Calculated properties

Within HSE, layered lithium cobaltate is found to have a bulk modulus in HSE06 of 167 GPa, a shear modulus in HSE06 of 104 GPa and a Young's modulus in HSE06 of 258 GPa. Experimentally, LiCoO2 (R-3m) has a bulk modulus of 149 GPa (powder, high-pressure X-ray diffraction), a shear modulus of 80 GPa (pulse-echo ultrasound) and a Young's modulus of 191 GPa (nanoindentation).

CdTe [Pbca] was studied in HSE06+D3, where its bulk modulus in HSE06 equals 20 GPa, its shear modulus in HSE06 equals 12 GPa, its Young's modulus in HSE06 equals 29 GPa, its mean sound speed equals 1.55 km/s and its shear modulus of the softest plane and direction equals 9.5 GPa. When CdTe (F-43m) is measured, the bulk modulus is 42.4 GPa, the shear modulus is 14.2 GPa and the Young's modulus is 37.3 GPa.